Simulation summary

formula	space group	experiment	theory	result
chalcopyrite AgGaSe2	I-42d	thermal conductivity 1 W/(m K) (295 K)	Boltzmann equation in the hybrid HSE06	coherence (tunnelling) conductivity normalised to total κ$_{L}$ at 300 K (HSE06 + BTE) 9.00 %; ratio of maximum to minimum directional lattice thermal conductivity at 300 K from the Boltzmann transport equation with HSE06 1.06; LTC in the most thermally resistive direction at 300 K from the phonon Boltzmann equation at the HSE06 level 1.17 W/m·K; HSE06-BTE average phonon linewidth normalized by frequency at 300 K 4.00 %; HSE06-BTE ⟨κ$_{l}$⟩ at 300 K 1.22 W/m·K; average lattice thermal conductivity at 300 K for a grain size of 20 nm (HSE06) 0.580 W/m·K
GaAlN$_{2}$	P3m1, No. 156	-	Boltzmann equation in the hybrid HSE06	coherence (tunnelling) conductivity normalised to total κ$_{L}$ at 300 K (HSE06 + BTE) 0.03 %; ratio of maximum to minimum directional lattice thermal conductivity at 300 K from the Boltzmann transport equation with HSE06 1.55; LTC in the most thermally resistive direction at 300 K from the phonon Boltzmann equation at the HSE06 level 138.58 W/m·K; HSE06-BTE average phonon linewidth normalized by frequency at 300 K 0.30 %; κ$_{l}$,avg (HSE06, T = 300 K) 189.63 W/m·K
Mg$_{6}$TiO$_{8}$	Fm-3m, No. 225	-	Boltzmann equation in the hybrid HSE06	coherence (tunnelling) conductivity normalised to total κ$_{L}$ at 300 K (HSE06 + BTE) 6.68 %; ratio of maximum to minimum directional lattice thermal conductivity at 300 K from the Boltzmann transport equation with HSE06 1.00; LTC in the most thermally resistive direction at 300 K from the phonon Boltzmann equation at the HSE06 level 11.57 W/m·K; mean relative phonon linewidth at 300 K (HSE06) 1.6 %; κ$_{l}$,avg (HSE06, T = 300 K) 11.57 W/m·K
CdSnSbP	Cc, No. 9	-	Boltzmann equation in the hybrid HSE06	coherence (tunnelling) conductivity normalised to total κ$_{L}$ at 300 K (HSE06 + BTE) 1.00 %; ratio of maximum to minimum directional lattice thermal conductivity at 300 K from the Boltzmann transport equation with HSE06 1.18; LTC in the most thermally resistive direction at 300 K from the phonon Boltzmann equation at the HSE06 level 6.58 W/m·K; HSE06-BTE average phonon linewidth normalized by frequency at 300 K 0.90 %; κ$_{l}$,avg (HSE06, T = 300 K) 7.07 W/m·K
Na3In2Hf4N8F	P3m1	-	Boltzmann equation in the hybrid HSE06	coherence (tunnelling) conductivity normalised to total κ$_{L}$ at 300 K (HSE06 + BTE) 4.27 %; ratio of the largest to the smallest principal lattice thermal conductivity at 300 K calculated with the HSE06 hybrid functional 7.3; phonon thermal conductivity κ$_{ph}$ at 300 K in the direction of poorest heat conduction, calculated with HSE06 1.87 W/m·K; mean relative phonon linewidth at 300 K (HSE06) 2.0 %; HSE06-BTE ⟨κ$_{l}$⟩ at 300 K 9.71 W/m·K
Cd$_{2}$ZnSe$_{3}$	Imm2, No. 44	Cd2ZnSe3 (alloy, P63mc): thermal conductivity 2.449 W/(m K) (295 K, photopyroelectric diffusivity and effusivity)	Boltzmann equation in the hybrid HSE06	coherence (tunnelling) conductivity normalised to total κ$_{L}$ at 300 K (HSE06 + BTE) 1.46 %; ratio of maximum to minimum directional lattice thermal conductivity at 300 K from the Boltzmann transport equation with HSE06 1.07; LTC in the most thermally resistive direction at 300 K from the phonon Boltzmann equation at the HSE06 level 6.39 W/m·K; HSE06-BTE average phonon linewidth normalized by frequency at 300 K 2.01 %; κ$_{l}$,avg (HSE06, T = 300 K) 6.6 W/m·K